Formula  Symmetry  Case  Method  Result  lab value
NaYBe2F8  I-4m2  -  DFT-HSE06  volume 12 Å³/atom  -
CaZn2N2  P-3m1  -  DFT-PBEsol  lowest optical phonon at the zone centre (negative if imaginary) 152.2 cm⁻¹; mean lattice thermal conductivity at 300 K 9.439 W/(m K); lattice thermal conductivity across the c axis at 300 K 10.11 W/(m K); lattice thermal conductivity along the c axis at 300 K 8.107 W/(m K); mean lattice thermal conductivity at 300 K with a single isotope of each element 9.706 W/(m K)  -
Heusler CuAuZn2  No. 225  -  DFT-PBE  volume 15 Å³/atom  volume = 14.26 Å³/atom (diffraction)
O3-NaTiO2  R-3m  -  DFT-PBEsol  density 4.130 g/cm³; mean distance to the nearest neighbour 2.124 Å; lattice constant a 2.952 Å; lattice constant c 16.44 Å; mean distance from the O site to its 3 nearest neighbours 2.055 Å  a = 3.045, c = 16.262 Å (295 K, powder diffraction)
tantalum chromium hydride TaCrH3  No. 129  spin-restricted  DFT-r2SCAN  density 10.62 g/cm³; cohesive energy 3.63 eV/atom; states at Fermi level 0.411 per eV per atom  -
K2NaCuCl6  P21/c  -  r2SCAN+rVV10  calculated band gap 0.8 eV  -
rocksalt SrS  No. 225  -  DFT-PBE  calculated band gap 2.6 eV  band gap = 4.3 eV (rock salt, indirect)
HfNbB2  R-3m  -  DFT-r2SCAN  density of states within about 0.2 eV of the Fermi level 0.354 states/eV per atom; mean Fermi velocity 6.874 10⁵ m/s; shear modulus (Hill average) 124.2 GPa; Young's modulus (Hill average) 310.2 GPa; elastic constant C11 358.8 GPa; elastic constant C12 116.2 GPa  -
PuAl4 intermetallic  No. 74  -  DFT-r2SCAN  density 6.22 g/cm³; energy above competing phases -8 meV/atom; cohesive energy 3.84 eV/atom; states at Fermi level 0.67 per eV per atom  density = 6.02 g/cm³ (UAl4 type, X-ray)
rock-salt InSe  Fm-3m  -  r2SCAN+rVV10  formation energy -0.6 eV/atom  InSe (rhombohedral, R3m): formation enthalpy = -0.6115 eV/atom (298 K)
rubidium sodium tin oxide RbNa3SnO3  No. 4  -  DFT-r2SCAN  density 3.18 g/cm³; energy above competing phases 43 meV/atom; cohesive energy 3.44 eV/atom  -
AlB2-type ScB2  -  -  DFT-PBEsol  density of states within about 0.2 eV of the Fermi level 0.307 states/eV per atom; mean Fermi velocity 6.079 10⁵ m/s; shear modulus (Hill average) 202.3 GPa; Young's modulus (Hill average) 454.3 GPa; elastic constant C11 512.4 GPa; elastic constant C12 50.41 GPa  Young's modulus = 480 GPa (experiment quoted from Levchenko et al.)
L10 TiAl  -  P = 4 GPa  PET-OMAD-S (machine-learned potential)  volume 15 Å³/atom  -
Mg2Ru(CN)6  No. 162  -  r2SCAN+rVV10  density 2.47 g/cm³; energy above competing phases 170 meV/atom; cohesive energy 5.95 eV/atom  -
cubic K3Bi  -  P = 1 GPa  DFT (LDA)  volume 34 Å³/atom  K3Bi (P63/mmc) at ambient pressure: volume = 45.17 Å³/atom (diffraction)
praseodymium cobalt boride PrCo4B  No. 191  -  DFT-r2SCAN  density 8.26 g/cm³  -
WSe2 doped to 10^17.5 cm⁻³ with arsenic and grown at 1025 °C with the anion chemical potential a fraction 0.12 of the way from the anion-poor to the anion-rich limit  -  -  Ours   (r2SCAN)  log10 of the holes per cm³ 17.32; acceptor level 0.0903 eV; log10 of the solubility per cm³ 20.10; supersaturation -0.914 eV  -
strontium zinc antimonide SrZn2Sb2  No. 164  -  DFT-PBEsol  lowest optical phonon at the zone centre (negative if imaginary) 39.80 cm⁻¹  -
TaIBr3  No. 71  -  r2SCAN+D4  volume 32 Å³/atom  -
PaPtGa intermetallic  No. 216  -  DFT-r2SCAN  density 12.14 g/cm³; energy above competing phases 107 meV/atom; cohesive energy 5.78 eV/atom; states at Fermi level 0.27 per eV per atom  -
Na3(HPO4)(H2PO4)  No. 1  -  DFT-r2SCAN  volume 12 Å³/atom  -
antifluorite Li2O  -  -1% (001) biaxial strain  rigid-ion Morse (force field)  volume 8 Å³/atom  unstrained Li2O (Fm-3m): volume = 8.26 Å³/atom (diffraction)
thallium lutetium oxide TlLuO2  No. 166  -  r2SCAN+rVV10  volume 16 Å³/atom  -
rocksalt CsF  -  -  mBJ  calculated band gap 7.6 eV  band gap = 9.8 eV (NaCl structure)